First-principles data

tetragonal Lu3Ru2Pt [P4/mmm] was studied in OFR2, where its electronic density of states near the Fermi level (within about 0.2 eV) equals 0.443 states/eV per atom.

orthorhombic ScIrGa2 [Cmcm] (+3% uniaxial deformation along [010]) was studied in hybrid DFT (HSE06), where its electronic density of states near the Fermi level (within about 0.2 eV) equals 0.491 states/eV per atom, its strain energy per atom equals 6.912 meV/atom and its σ (uniaxial, tension positive) equals 4.021 GPa.

Within DFT (r2SCAN), D022-Mn3Ga [I4/mmm] (-1% uniaxial strain along [001]) is found to have an electronic density of states near the Fermi level (within about 0.2 eV) of 0.523 states/eV per atom, an avg. Fermi velocity vF of 3.284 10⁵ m/s, a spin polarization around the Fermi energy of -68.20 %, a maximum spin magnetic moment on a single atom of 3.759 μ_B, a strain energy per atom of 0.519 meV/atom and a σ (uniaxial, tension positive) of -1.178 GPa. When unstrained Mn3Ga (I4/mmm) is measured, the ordered moment is 2 μB (powder, for Mn, neutron diffraction).

Within DFT (LDA), orthorhombic HfCoGa2 [Cmcm] is found to have an electronic density of states near the Fermi level (within about 0.2 eV) of 0.459 states/eV per atom.

Sr4CoAg3 [R-3m] was studied in DFT (r2SCAN) (remark: not the ground state), where its electronic density of states near the Fermi level (within about 0.2 eV) equals 0.838 states/eV per atom, its spin polarization around the Fermi energy equals -9.51 %, its shear modulus (VRH average) equals 14.53 GPa, its Hill-averaged Young's modulus equals 37.54 GPa, its stiffness matrix element C11 equals 49.63 GPa and its stiffness matrix element C12 equals 20.72 GPa.

Within WC, Gd3ScO [Pm-3m] (at 1.5 GPa) (remark: not the ground state) is found to have an electronic density of states near the Fermi level (within about 0.2 eV) of 0.977 states/eV per atom, a spin polarization around the Fermi energy of -28.67 % and a maximum spin magnetic moment on a single atom of 6.982 μ_B.

Within DFT (LDA), monoclinic Sc3Te4 [C2/m] is found to have an electronic density of states near the Fermi level (within about 0.2 eV) of 0.546 states/eV per atom.

Within DFT-PBEsol, orthorhombic MnFe3Co2Ni2 [Amm2] (at 5 gigapascals) (remark: doubtful) is found to have an electronic density of states near the Fermi level (within about 0.2 eV) of 1.088 states/eV per atom, a spin polarization around the Fermi energy of 4.93 % and a maximum spin magnetic moment on a single atom of 2.266 μ_B.

The (110) surface of ZrNi2Sn [Fm-3m] (8.8 Å film) was studied in DFT-PBEsol, where its electronic density of states near the Fermi level (within about 0.2 eV) equals 0.780 states/eV per atom.

Within HISS, monoclinic ZrTiSi4 [C2/m] is found to have an electronic density of states near the Fermi level (within about 0.2 eV) of 0.343 states/eV per atom.

Within r²SCAN+rVV10, the tetragonal CoPtCuAl5 (110) surface [P4mm] (6.0 Å slab) (remark: doubtful: the run may have ended in a false, metastable or unconverged electronic or spin state) is found to have an electronic density of states near the Fermi level (within about 0.2 eV) of 0.435 states/eV per atom, a spin polarization around the Fermi energy of -4.93 % and a maximum spin magnetic moment on a single atom of 1.212 μ_B.

Within hybrid DFT (HSE06), cubic TiRhNiAl [F-43m] is found to have an electronic density of states near the Fermi level (within about 0.2 eV) of 0.602 states/eV per atom and an avg. Fermi velocity vF of 3.917 10⁵ m/s.

Within DFT-PBEsol, tetragonal Pt2AuHg3 [P4/mmm] (at 3 gigapascals) is found to have an electronic density of states near the Fermi level (within about 0.2 eV) of 0.312 states/eV per atom.

A film with its surfaces parallel to the (010) planes of Nb5Ni (approx. thickness: 13 Å, orientation: {110} (parent cubic basis), substitution: V for outermost Nb) was studied in DFT (r2SCAN), where its electronic density of states near the Fermi level (within about 0.2 eV) equals 1.358 states/eV per atom.

trigonal AgAuNiSn [P3m1] was studied in hybrid DFT (HSE06), where its electronic density of states near the Fermi level (within about 0.2 eV) equals 0.242 states/eV per atom and its avg. Fermi velocity vF equals 5.837 10⁵ m/s.

orthorhombic dicopper tin trisulfide (Cu2SnS3) [Imm2] (at 6 gigapascals) was studied in DFT-PBEsol, where its electronic density of states near the Fermi level (within about 0.2 eV) equals 0.042 states/eV per atom.

Within rev-vdW-DF2, tetragonal Cu2In2O2SSe [P4mm] (with the lattice vectors of Cu2Bi2O2SSe) is found to have an electronic density of states near the Fermi level (within about 0.2 eV) of 0.345 states/eV per atom.

rhombohedral V3Mo2 [R-3m] (-2.25% uniaxial deformation along [0001]) was studied in WC, where its electronic density of states near the Fermi level (within about 0.2 eV) equals 0.950 states/eV per atom.

Ti3NbN4 [Pmm2] was studied in DFT-PBEsol, where its electronic density of states near the Fermi level (within about 0.2 eV) equals 0.672 states/eV per atom, its spin polarization around the Fermi energy equals 4.60 %, its shear modulus (VRH average) equals 178.2 GPa, its Hill-averaged Young's modulus equals 442.4 GPa, its maximum spin magnetic moment on a single atom equals 0.331 μ_B and its Hill-averaged Poisson ratio equals 0.241.

hexagonal molybdenum mononitride (MoN) [P63/mmc] (-0.5% uniaxial deformation along [0001]) was studied in r²SCAN+D3(BJ), where its electronic density of states near the Fermi level (within about 0.2 eV) equals 0.352 states/eV per atom, its strain energy per atom equals 0.501 meV/atom and its σ (uniaxial, tension positive) equals -3.276 GPa.

Ir2CuAl4 [R-3m] was studied in DFT (r2SCAN), where its electronic density of states near the Fermi level (within about 0.2 eV) equals 0.232 states/eV per atom.

Within DFT (LDA), tetragonal Co2CuSi2 [P4/mbm] is found to have an electronic density of states near the Fermi level (within about 0.2 eV) of 0.306 states/eV per atom.

Within rev-vdW-DF2, hexagonal Hf2Al [P63/mmc] is found to have an electronic density of states near the Fermi level (within about 0.2 eV) of 0.890 states/eV per atom.

Within DFT (r2SCAN), tetragonal NiCuSn4 [P4/mmm] (strained +1.2% in shear between [110] and [001]) is found to have an electronic density of states near the Fermi level (within about 0.2 eV) of 0.345 states/eV per atom, a strain energy per atom of 0.219 meV/atom and a shearing stress of 0.285 GPa.